compound & space group & system & functional & result & lab value \\
\hline
AgTaO(SeO3)2 & Cmcm & - & r2SCAN+rVV10 & atomic volume 14 Å³ per atom & volume 13.96 Å³/atom (293 K, diffraction) \\
orthorhombic OsSi2(110) & Cmce & - & r2SCAN & workfunction 4.9 eV & - \\
monoclinic ErNbO4 & - & calculated at 600 K & r2SCAN & intragrain lattice thermal conductivity along a for a grain size of 100 nm 2.6 W/(m K); grain-interior phonon thermal conductivity parallel to b at 100 nm grain size 2.1 W/(m K); lattice thermal conductivity κ_L of an individual 100 nm crystallite along the c axis 2.6 W/(m K) & - \\
orthorhombic BiCu3Se4 & Pmn2_1 & - & r2SCAN & phonon free energy F_ph(50 K) 22 meV/atom; phonon free energy F_ph(100 K) 16 meV/atom; phonon free energy F_ph(200 K) -11 meV/atom; phonon free energy F_ph(298 K) -49 meV/atom; phonon free energy F_ph(600 K) -209 meV/atom; phonon free energy F_ph(1000 K) -481 meV/atom & - \\
cubic CdZn7Se8 & F-43m & - & r2SCAN & dE_g/dT due to thermal expansion at room temperature -0.07 meV/K; lattice expansion contribution to the zero-point renormalization of the band gap -15 meV; lattice-expansion term of the band-gap renormalisation at room temperature -27 meV & - \\
monoclinic Zr6Ga2C & P2_1/c & - & PBEsol & mean E_vac for a set of vacancies 2.26 eV & - \\
rhombohedral PbGe2I6 & R-3 & - & r2SCAN+rVV10 & density 5.44 g/cm^3; signed distance to the hull of all other phases (positive above) 7 meV/atom; cohesion energy 2.66 eV/atom & - \\
monoclinic Ga7C & P2/m & - & r2SCAN & enthalpy of formation 0.1 eV/atom & - \\
GaN(10−10) covered by Cu(111) & - & - & r2SCAN+rVV10 & interfacial distance 2.06 Å & - \\
BaSnBi2 & Cmcm & - & HSE06 & calculated bandgap energy 0.0 eV & - \\
cubic GeS2 & Pa-3 & - & r2SCAN+rVV10 & density 4.28 g/cm^3; signed distance to the hull of all other phases (positive above) 421 meV/atom; cohesion energy 3.38 eV/atom; density of states at the Fermi level 0.43 per eV per atom & GeS2 (orthorhombic, Fdd2): density 3.01 g/cm³; GeS2 (phase not stated): cohesive energy 3.63 eV per atom (heats of formation) \\
La5B4N9 & Pbcm & - & r2SCAN + SOC & Seebeck tensor component S_aa at 900 K without doping -376 uV/K; undoped b-axis Seebeck coefficient at 900 K -770 uV/K; S_c (undoped, 900 K) -236 uV/K & - \\